Within GGA-PBEsol, orthorhombic SnSiO4 (C2221) is found to have a ΔEf of -2.11 eV/atom.
monoclinic In4BaI6 (Cm) was studied in r2SCAN+rVV10, where its ΔEf equals -0.88 eV/atom.
Within r²SCAN, orthorhombic Sc2OSe2 (Ibam) is found to have a ΔEf of -2.48 eV/atom.
Within r2SCAN+rVV10, rhombohedral Bi6NiY5La2SrS2 (R3m) is found to have a ΔEf of -1.37 eV/atom.
calcite-type FeBO3 (R-3c) was studied in LAK, where its ΔEf equals -2.21 eV/atom.
Within GAM, hexagonal RbICl2 (rubidium dichloroiodate) (P63/mmc) is found to have a ΔEf of -1.13 eV/atom. When RbICl2 (Pnma) is measured, the formation enthalpy is -491.3 kJ/mol (powder, reaction calorimetry with aqueous silver nitrate).
Within BEEF-vdW, rhombohedral SnFe6Si (R-3m) (remark: doubtful: it includes the strain energy of another functional's geometry) is found to have a ΔEf of -0.07 eV/atom.
Within r²SCAN, tetragonal Zn2Co5Mn (I4/mmm) is found to have a ΔEf of -0.02 eV/atom.
Within r²SCAN, Sc3Hf2TaN6 (C2/m) is found to have a ΔEf of -1.98 eV/atom.
monoclinic C2H6ClCuN7 (P21/c) was studied in r2SCAN+rVV10, where its ΔEf equals 0.07 eV/atom.
Within r2SCAN+U+rVV10, Al2TiI2Br6 (C2/m) is found to have a ΔEf of -1.18 eV/atom.
hexagonal Al3NiPdPtZr3 (P-62m) was studied in TM (remark: doubtful: it includes the strain energy of another functional's geometry), where its ΔEf equals -0.79 eV/atom.
Rb2NaInBi2 (Ibam) was studied in r2SCAN+rVV10, where its ΔEf equals -0.53 eV/atom.
Within r²SCAN, hexagonal GaAu2Mg (P63/mmc) is found to have a ΔEf of -0.44 eV/atom.
trigonal CuPdV2S4 (P-3m1) was studied in r2SCAN+SOC, where its ΔEf equals -0.83 eV/atom.
Within r2SCAN+U+rVV10, monoclinic CrSbF10 (P21/c) is found to have a ΔEf of -2.37 eV/atom.